First-principles data

Task: estimate the r2SCAN meta-GGA result for La on the Ba site in Ba-Ga-Al compound BaGa$_3$Al$_4$ (P4/mmm) (1 out of 4).
Answer: density of states within about 0.4 eV of the Fermi level 0.261 states/eV per atom

Q: What does r2SCAN meta-GGA give for Y$_8$Te$_3$ (yttrium telluride) (R$\bar{3}$m)?
A: The density of states within about 0.4 eV of the Fermi level is 1.077 states/eV per atom.

Q: What does r2SCAN+rVV10 give for HgInCl (I4/mmm)?
A: The density of states within about 0.4 eV of the Fermi level is 0.073 states/eV per atom.

Q: What does HSE06 hybrid DFT give for Hf$_4$ZrTiN$_2$ (hafnium zirconium titanium nitride) (Cmmm) (superlattice with a 1 + 1 repeat)?
A: The density of states within about 0.4 eV of the Fermi level is 0.405 states/eV per atom.

Q: What does DFT (PBEsol) give for a neutral O vacancy defect (next to 2 Ru) in Ba$_3$Ru$_2$ZnO$_9$ (barium ruthenium zinc oxide) (P$\bar{3}$m1) (30 atoms/cell) (remark: doubtful: the average over energy may be far from the value at the Fermi level itself, and can even change the other way)?
A: The density of states within about 0.4 eV of the Fermi level is 0.670 states/eV per atom.

Task: estimate the HSE06 hybrid DFT result for neutral antisite Cu on the Ge sublattice in Rh$_2$CuGe (rhodium copper germanide) (Fm$\bar{3}$m) (32 atoms/cell).
Answer: density of states within about 0.4 eV of the Fermi level 0.350 states/eV per atom

Task: estimate the rev-vdW-DF2 result for NbW$_3$S$_4$Se$_4$ (P$\bar{6}$m2) (-1% equibiaxial strain in (0001)).
Answer: density of states within about 0.4 eV of the Fermi level 0.257 states/eV per atom, energy relative to the unstrained cell 3.244 meV/atom and mean in-plane stress, positive in tension -2.476 GPa

Q: What does DFT (PBEsol) give for Yb$_4$SiSe$_3$ (Fmmm) (remark: doubtful: the average over energy may be far from the value at the Fermi level itself, and can even change the other way)?
A: The density of states within about 0.4 eV of the Fermi level is 5.861 states/eV per atom.

Task: estimate the MS0 result for Mn on the vanadium site in Ti$_4$VN$_4$ (titanium vanadium nitride) (I4/m) (1 out of 4).
Answer: density of states within about 0.4 eV of the Fermi level 0.362 states/eV per atom, spin polarisation near the Fermi level -11.25 %, net spin moment of the cell 3.335 μB and largest spin moment on one atom 2.135 μB

Q: What does HSE06 hybrid DFT give for L12 Fe$_3$Ge?
A: The density of states within about 0.4 eV of the Fermi level is 0.366 states/eV per atom, the spin polarisation near the Fermi level is -28.39 % and the largest spin moment on one atom is 3.004 μB.
In the lab, it shows an ordered moment of 2.2 μB (for Fe, magnetization and Mossbauer spectroscopy).

Q: What does r2SCAN meta-GGA give for Sr$_2$LaFe$_3$O$_9$ (strontium lanthanum iron oxide) (P$\bar{3}$m1) (-0.5% equibiaxial strain in (0001))?
A: The density of states within about 0.4 eV of the Fermi level is 0.225 states/eV per atom, the spin polarisation near the Fermi level is -12.37 %, the largest spin moment on one atom is 3.472 μB, the energy relative to the unstrained cell is 0.681 meV/atom and the mean in-plane stress, positive in tension is -1.717 GPa.
In the lab, unstrained Sr2LaFe3O9 (P-3c1) shows an ordered moment of 3.28 μB (for Fe, 5 K, neutron powder diffraction).

Task: estimate the r2SCAN+rVV10 result for A15 V$_3$Ir.
Answer: density of states within about 0.4 eV of the Fermi level 0.697 states/eV per atom

Task: estimate the rev-vdW-DF2 result for Ga$_4$Sb$_3$P (P$\bar{4}$3m).
Answer: density of states within about 0.4 eV of the Fermi level 0.069 states/eV per atom

Q: What does r2SCAN meta-GGA give for the Pd-Al compound Pd$_5$Al$_3$ (P6$_3$/mcm) (remark: doubtful: the average over energy may be far from the value at the Fermi level itself, and can even change the other way)?
A: The density of states within about 0.4 eV of the Fermi level is 0.318 states/eV per atom.

Q: What does DFT-LDA give for the Ca-Zn-Ni compound Ca$_2$ZnNi$_2$ (C2/m)?
A: The density of states within about 0.4 eV of the Fermi level is 0.553 states/eV per atom.

Q: What does r2SCAN meta-GGA give for a neutral In vacancy in Cu7In (Fm-3m) (32-atom cell)?
A: The density of states within about 0.4 eV of the Fermi level is 0.285 states/eV per atom.

Task: estimate the HSE06 hybrid DFT result for the La-Cu-Ga compound LaCu$_3$Ga$_4$ (P4/mmm).
Answer: density of states within about 0.4 eV of the Fermi level 0.383 states/eV per atom